Calculated properties

CsAl(CN2)2 (Pnma, No. 62) was studied in r2SCAN+rVV10, where its D_calc equals 2.91 g cm⁻³ and its atomization energy per atom equals 5.52 eV/atom.
Mn3Al2Ge (Cmmm, No. 65) was studied in DFT-PBEsol, where its current-weighted MFP at 300 K equals 4.5 nm and its abs((j_↑ − j_↓)/(j_↑ + j_↓)) equals 0.0 %.
In4Se3S (P63mc) was studied in r2SCAN+rVV10, where its average Bader charge of In equals 0.80 e, its average Bader charge of Se equals -0.76 e and its average Bader charge of S equals -0.91 e.
Within DFT-r2SCAN, PdAuAl (P-62m, No. 189) is found to have a mean imaginary dielectric constant ε₂ due to interband transitions at wavelengths of 800 to 2500 nm of 21.
Within DFT-r2SCAN, Ca4FeSn8 (Pmm2, No. 25) is found to have a Fe-site Vzz of 1.75 ×10²¹ V/m² and an EFG asymmetry parameter η at the Fe site of 0.01.
Na2Cr2O7·2H2O (P2_1, No. 4) was studied in DFT-r2SCAN, where its ΔE_hull equals 1 meV atom⁻¹, its atomization energy per atom equals 4.22 eV/atom and its D_calc equals 2.43 g cm⁻³. In the lab, it shows a density of 2.348 g/cm³ (monoclinic, 298 K).
Within DFT-r2SCAN, ScRh4Sn2 (R-3m, No. 166) is found to have a lightness in the CIE L*a*b* color space of 74, a CIELAB a* of 4, a CIELAB b* (+ yellow, − blue) of 3 and a chroma C* of 5.
CsNO3 (cesium nitrate) (Pmmn, No. 59) was studied in r2SCAN shifted to the HSE06 gap, where its long-wavelength refractive index equals 1.60, its electronic contribution to the dielectric constant equals 2.57, its RI at 589 nm equals 1.62, its long-wavelength refractive-index anisotropy equals 0.217, its birefringence at 589 nm equals 0.233 and its Abbe no. equals 47. In the lab, CsNO3 (hexagonal, P31) shows a refractive index of 1.55.
Ba3Sr3NbO8 (R-3m, No. 166) (at 300 K) was studied in DFT-r2SCAN, where its 50% quantile of the κL-weighted phonon frequency distribution equals 50 1/cm and its 90% quantile of the κL-weighted phonon frequency distribution equals 272 1/cm.
Ta2NbGeSi5 (C2) was studied in PET-OMat-S (machine-learned potential), where its atomic volume equals 15.0 A^3/atom.
Ti3Mg2 (R-3m) (-2.4% biaxial strain in the (0001) plane) was studied in DFT-r2SCAN, where its lowest q = 0 optical phonon frequency ν_opt (minus sign if imaginary) equals 170.1 1/cm.
Within DFT (LDA), C6H10N22O4 (P-1, No. 2) (at 1.5 GPa) is found to have an atomic volume of 8.5 A^3/atom. In experiments on C6H10N22O4 (P-1) at ambient pressure, the volume is 10.11 Å³/atom (173 K, diffraction).
AlSiP (R3m, No. 160) was studied in DFT-r2SCAN, where its electron polaron coupling constant α equals 0.175, its electron polaron binding energy equals 10 meV, its conduction-band polaron mass equals 0.37 mₑ, its hole Fröhlich coupling constant equals 0.171, its polaron binding energy for holes equals 9.9 meV and its hole-polaron mass m_pol equals 0.56 mₑ.
A lithium-for-strontium substitution in Sr3Ga3SbSi2O14 (P321, No. 150) was studied in r2SCAN with HSE06 band edges (remark: further charges may be stable), where its luminescence band width at 300 K for capture of an electron by the defect with charge 0 equals 0.80 eV.
Within HSE06 with spin–orbit coupling, conduction electrons in fluoro-tremolite Ca2Mg5Si8O22F2 is found to have a peak relaxation-time-normalized power factor at 300 K of 2.9 ×10¹⁰ W/(m K² s), a peak relaxation-time-normalized power factor at 600 K of 7.9 ×10¹⁰ W/(m K² s) and a peak relaxation-time-normalized power factor at 900 K of 15 ×10¹⁰ W/(m K² s).
ordered In0.25Ga0.75P0.5As0.5 (Pm, No. 6) (on the lattice of InGa3P2Sb2) was studied in HSE03, where its calculated minimum direct band gap equals 0.272 eV.
Within AMSET without the carriers' screening of phonons (r2SCAN's bands fitted to HSE06's, with spin-orbit coupling), ordered In0.5Ga0.5Te (R3m, No. 160) (temperature: 600, bands: hse06, carriers: electrons, doping: 19) is found to have an AMSET electron drift mobility at T = 600 K of 133 cm² V⁻¹ s⁻¹, an AMSET electron mobility along the second-best axis at 600 K of 129 cm² V⁻¹ s⁻¹, a fraction of electron scattering due to polar phonons in the pure crystal at 600 K of 87 %, an intrinsic electron–polar-phonon scattering rate at 600 K of 47.2 per ps, an AMSET-calculated mobility at 600 K for an electron concentration of 10¹⁹ cm⁻³ of 102 cm² V⁻¹ s⁻¹ and an AMSET n-type conductivity at 600 K for n = 10¹⁹ cm⁻³ of 163 S/cm.
Within DFT-HSE06, 2H-ScCuO2 (+0.75% uniaxial strain along [0001]) is found to have a calculated minimum direct band gap of 3.796 eV, an E_strain of 0.666 meV atom⁻¹ and an axial stress under uniaxial loading (tensile positive) of 2.387 GPa. As measured, unstrained ScCuO2 (3-layer polytype, R-3m) has an optical gap of 3.88 eV (powder, UV-vis absorption spectra).
Within DFT-r2SCAN, Ag7Ge (Fm-3m, No. 225) is found to have a Ge-site Vzz of 0.00 ×10²¹ V/m².
Hf5NbS8 (Pm, No. 6) was studied in DFT-r2SCAN, where its atomic volume equals 21.4 A^3/atom.
Within r2SCAN+U+rVV10, Bi3Mn4O12(NO3) (bismuth manganese oxynitrate) (P312, No. 149) is found to have an electron effective mass of 6.90 mₑ.
Within DFT-r2SCAN, PdPtZn6 (Fmmm) is found to have a heat of formation of -0.33 eV/atom.
Zr2V3Ru (R-3m) was studied in DFT-r2SCAN, where its lightness in the CIE L*a*b* color space equals 83, its CIELAB a* equals 3, its CIELAB b* (+ yellow, − blue) equals 3 and its chroma C* equals 4.
Within DFT-r2SCAN, SrSiF (R-3m, No. 166) is found to have a ΔE_hull of 56 meV atom⁻¹, an atomization energy per atom of 4.72 eV/atom and a D_calc of 3.60 g cm⁻³.